First-principles data

1. Hg3NBr3 [Pm], on the lattice of Hg3NI3: HSE06 (remark: doubtful: two programs disagree under PBEsol) average first-shell bond length around the Br site 2.970 Å
2. Cu2 O6 Pb1 Sr3 [P1], Cm atomic arrangement: SevenNet-l3i5 (machine-learned potential) cell volume per atom 15 Å3/atom
3. Cd2 Cu1 F9 Rb3 [C2/m]: r²SCAN shifted to the HSE06 gap long-wavelength refractive index 1.49, ion-clamped dielectric constant 2.22, optical constant n at 589 nm 1.50, optical birefringence (λ → ∞) 0.012, optical anisotropy Δn (589 nm) 0.013, νd 78
4. cavoite (CaV3O7), (201) face, terminated by O (out of VO) over O, CaO2, CaVO2, V (out of VO) and 2 O, from the bulk band edges: HSE06 surface ionization potential 6.7 eV
5. manganese(II) iodate [P2_1]: r2SCAN electron DOS effective mass 2.5 m₀, effective density of states in the conduction band at 300 K 1e+20 per cm³, energy separation to the next conduction band of the same spin 0.18 eV, hole effective mass 4.4 m₀, hole DOS effective mass 8.0 m₀, valence band effective density of states Nv at 300 K 5.6e+20 per cm³
6. RbLuO2 [P63/mmc], (11-20) surface, 6.8 Å film: PBEsol surface electron affinity (EA) 1.1 eV
7. Ge2 Pt3 [Cmcm]: r2SCAN stiffness coefficient c11 195 GPa, stiffness coefficient c12 145 GPa, stiffness coefficient c13 166 GPa, stiffness coefficient c22 264 GPa, stiffness coefficient c23 179 GPa, stiffness coefficient c33 319 GPa
8. alpha-vanadium pentoxide, -0.5% (001) biaxial strain: r2SCAN cell volume per atom 13 Å3/atom [measured: unstrained V2O5 (Pmmn): volume = 12.65 Å³/atom (diffraction)]
9. non-crystalline Al–P–Si–O (21.5 at.% Al, 9.9 at.% P, 3.9 at.% Si and 64.7 at.% O): r2SCAN (remark: a learned potential made the glass) zero-frequency dielectric constant 5.566
10. interface between ZrIr2 and H-terminated diamond (110): r2SCAN interfacial energy 1.45 J/m²
11. Ni1 Si3 Y1 [Cmmm]: HSE06 E_f -0.7 eV atom⁻¹
12. Al1 Mg4 Sc3(011) [Immm], terminated by half a plane of Mg over Sc and Mg and, on the other side, terminated by half a plane of Mg over Mg, Sc and Al: r2SCAN mean surface energy γ 1.12 J/m², half the trace of the mean surface stress tensor (tensile positive) 1.1 N/m
13. Na3 Sb1 Sc2 Se6 [C2/m]: r2SCAN CBM effective mass 1.60 m₀
14. K1 Nb1 O6 Rh1 Sr1 [Fddd]: PBEsol maximum on-site magnetic moment 0.54 μ_B, magnetisation μ0M 0.11 T, Fermi-level spin polarization magnitude 75 %, energy of the lowest non-ferromagnetic order relative to the ferromagnetic state 6 meV per magnetic atom
15. Cl5 Cs2 F1 Re1 [I4mm]: r²SCAN+rVV10 abs(CQ) for Re 407 MHz, frequency of the uppermost Re NQR line 122 MHz, Vzz at the F nucleus 11.3 ×10²¹ V/m², EFG asymmetry parameter η at the F site 0.00
16. Ca4In2Al [R-3m]: r2SCAN distance between the nearest calcium and indium atoms 3.24 Å, distance between the nearest calcium and aluminum atoms 3.27 Å